Computed values

## YCuF6 [R-3]
DFT (r2SCAN) results
shear modulus μ: 25.1 GPa
Young's modulus (Y): 53.9 GPa
Poisson ratio: 0.07
ρ_calc: 4.02 g/cm^3
bulk modulus B: 16.6 GPa
universal elastic anisotropy index: 5.2

## CsZn4(BO3)3 [P2/c, #13]
DFT (r2SCAN) results
shear modulus μ: 27.1 GPa
Young's modulus (Y): 72.2 GPa
Poisson ratio: 0.33
ρ_calc: 4.26 g/cm^3
bulk modulus B: 62.1 GPa
universal elastic anisotropy index: 1.8

## CaMnC [P4/nmm, #129]
r²SCAN+rVV10 results
shear modulus μ: 44.9 GPa
Young's modulus (Y): 111 GPa
Poisson ratio: 0.24
ρ_calc: 3.66 g/cm^3
bulk modulus B: 67.7 GPa
universal elastic anisotropy index: 2.9

## Cd3ZnSe4 [I-42m]
r²SCAN+rVV10 results
shear modulus μ: 17 GPa
Young's modulus (Y): 47 GPa

## LaIrPd [Imma]
DFT (r2SCAN) results
shear modulus μ: 45.5 GPa
Young's modulus (Y): 124 GPa
Poisson ratio: 0.36
ρ_calc: 12.5 g/cm^3
bulk modulus B: 149 GPa
universal elastic anisotropy index: 0.51

## Mo3Si4 [I4/mmm]
DFT (r2SCAN) results
shear modulus μ: 79 GPa
Young's modulus (Y): 213 GPa

## α-cristobalite silica [P4_12_12, #92]
r²SCAN+rVV10 results
shear modulus μ: 42 GPa
Young's modulus (Y): 71 GPa
measured: shear modulus 39.1 GPa (low cristobalite), Young's modulus 65.2 GPa (low cristobalite)

## beta-dicalcium silicate
DFT (r2SCAN) results
shear modulus μ: 56.6 GPa
Young's modulus (Y): 145 GPa
Poisson ratio: 0.28
ρ_calc: 3.33 g/cm^3
bulk modulus B: 109 GPa
universal elastic anisotropy index: 0.36
measured: density 3.326 g/cm³ (β (larnite), single crystal, single-crystal diffraction), bulk modulus 103 GPa (powder); Ca2SiO4 (phase not stated): Young's modulus 140 GPa

## MnTa2NbS8 [Pmm2, #25]
r²SCAN+rVV10 results
shear modulus μ: 27.3 GPa
Young's modulus (Y): 69.3 GPa
Poisson ratio: 0.27
ρ_calc: 5.55 g/cm^3
bulk modulus B: 38.3 GPa
universal elastic anisotropy index: 7.6

## Gd3Ni6Ga2 [Im-3m, #229]
DFT (r2SCAN) results
shear modulus μ: 55 GPa
Young's modulus (Y): 141 GPa

## ordered TiTe0.5S1.5 [Pm, #6]
r²SCAN+rVV10 results
shear modulus μ: 21.4 GPa
Young's modulus (Y): 52.7 GPa
Poisson ratio: 0.23
ρ_calc: 4.07 g/cm^3
bulk modulus B: 26.6 GPa
universal elastic anisotropy index: 3.4

## cadmium diarsenide (CdAs2) [Pna2_1, #33]
r²SCAN+rVV10 results
shear modulus μ: 22 GPa
Young's modulus (Y): 58 GPa